With PET-MAD-S 1.6 (machine-learned potential), we obtain for MgHf2Zr in P4mm a mean atomic volume of 22.5 Å^3/atom. Calculations on tetragonal TiMo2B2 in No. 127 with DFT-r2SCAN yield a mean atomic volume of 11.2 Å^3/atom. With DFT-r2SCAN, we obtain for trigonal HfTi2SiC4 in No. 156 a mean atomic volume of 13.0 Å^3/atom. Calculations on monoclinic Mg2ZnO3 in No. 11 with rigid-ion Morse (force field) yield a mean atomic volume of 9.4 Å^3/atom. Calculations on rhombohedral Sr3Al2O6 (tristrontium aluminate) in No. 148 with PBE0 yield a mean atomic volume of 15.3 Å^3/atom. With DFT-r2SCAN, we obtain for HfTiAsSb in P63mc a mean atomic volume of 21.1 Å^3/atom. Calculations on cubic Cd8O7Te in No. 225 with DFT-r2SCAN yield a mean atomic volume of 14.8 Å^3/atom. Calculations on monoclinic HfZrSe2Te2 in No. 12 with rVV10 yield a mean atomic volume of 29.1 Å^3/atom. With DFT-r2SCAN, we obtain for monoclinic Co2SbTe2Se in No. 14 a mean atomic volume of 20.4 Å^3/atom. With DFT-PBEsol, we obtain for NaAlSe2 in R-3m a mean atomic volume of 20.7 Å^3/atom. As measured, NaAlSe2 (C2/c) has a volume of 24.88 Å³/atom (diffraction). Calculations on orthorhombic RuS2 (ruthenium(IV) sulfide) in No. 58 with DFT-PBEsol yield a mean atomic volume of 15.0 Å^3/atom. In the lab, RuS2 (Pa-3) shows a volume of 14.72 Å³/atom (diffraction). With DFT-r2SCAN, we obtain for tetragonal Y4As3Se in No. 139 a mean atomic volume of 24.4 Å^3/atom. Calculations on NaInCr2O8 in C2/m with SevenNet-l3i5 (machine-learned potential) yield a mean atomic volume of 15.4 Å^3/atom. Calculations on a random solid solution of Ce0.5Ca0.5Rh2 in No. 227 with DFT-r2SCAN yield a mean atomic volume of 17.7 Å^3/atom. Calculations on orthorhombic MnFe4 in No. 69 with DFT-r2SCAN yield a mean atomic volume of 12.1 Å^3/atom. Calculations on orthorhombic Ti3Si4 in No. 63 with DFT-PBEsol yield a mean atomic volume of 14.4 Å^3/atom. Calculations on orthorhombic Sc4Si3 in No. 63 with DFT-r2SCAN yield a mean atomic volume of 19.0 Å^3/atom. With PET-OMAD-S (machine-learned potential), we obtain for In3AlP4 in R3m a mean atomic volume of 24.1 Å^3/atom. With r²SCAN+rVV10, we obtain for monoclinic K2CrU2Se6 in No. 12 a mean atomic volume of 29.8 Å^3/atom. With DFT-r2SCAN, we obtain for rhombohedral KIrS2 in No. 166 a mean atomic volume of 20.0 Å^3/atom. With DFT-HSE06, we obtain for rhombohedral LiTaSe3 in No. 161 a mean atomic volume of 21.9 Å^3/atom. With MACE-MPA-0 (machine-learned potential), we obtain for hexagonal RbICl2 (rubidium dichloroiodate) in No. 194 a mean atomic volume of 48.6 Å^3/atom. With DFT-r2SCAN, we obtain for hexagonal GdNb3O6 in No. 182 a mean atomic volume of 13.0 Å^3/atom. With DFT-r2SCAN, we obtain for monoclinic BaSr8Au4 in No. 12 a mean atomic volume of 44.1 Å^3/atom.